Computed values

Compound; Symmetry; Case; Functional; Formation energy [eV per atom]; experiment
ZnSb2O4; C2/m; -; r2SCAN+rVV10; -1.36; -
orthorhombic Hf2Al3; Fdd2, no. 43; -; DFT (r2SCAN); -0.48; -
hexagonal HgCu5; P-62m, no. 189; -; DFT-LDA; -0.05; -
monoclinic Sc4SnBiTe2; P2/m, no. 10; -; hybrid DFT (HSE06); -1.06; -
tetragonal Mg8Co; I4/mmm, no. 139; -; DFT (r2SCAN); 0.09; -
tetragonal LiBrF4; I-4, no. 82; -; rev-vdW-DF2; -1.70; -
tetragonal Co2FeGa; P4/mmm, no. 123; -; DFT (PBEsol); -0.19; Co2FeGa (Fm-3m): formation enthalpy -103 kJ/mol (at 298 K, by direct synthesis calorimetry)
rhombohedral Rb6PbCl8; R-3, no. 148; -; r2SCAN+rVV10; -2.10; -
Ta11SeS4; C2/m; no spin; r2SCAN+rVV10; -0.57; -
orthorhombic SnSi2Ge3; Imm2, no. 44; -; r2SCAN+rVV10; 0.05; -
Nb7Mo2; Immm; -; DFT (r2SCAN); -0.06; -
filled skutterudite CeRu4P12; -; -; DFT (r2SCAN); -0.77; -
tetragonal Ba2Pd4Ge3As; P-4m2, no. 115; -; DFT (r2SCAN); -0.72; -
BaGeV2O8; P-3m1; -; DFT (PBEsol); -2.46; -
monoclinic Li3CeSc2Se6; C2/m, no. 12; -; DFT (r2SCAN); -1.85; -
monoclinic Sr3TeO6; P2_1/c, no. 14; -; DFT (r2SCAN); -2.55; -